Simulation summary

compound & space group & case & method & V/N [Å^3/atom] & experiment \\
\hline
LiGa2SbSe2 & I-4m2 & - & HSE06 & 25.3 & - \\
fluorite-type PtAl2 & Fm-3m & at 1.5 GPa & LDA & 16.6 & PtAl2 (Fm-3m) at ambient pressure: volume = 17.20 Å³/atom (diffraction) \\
AlBPSb & P3m1 & - & MACE-MPA-0 (machine-learned potential) & 20.2 & - \\
LiKS & P4/nmm, #129 & - & WC & 21.2 & - \\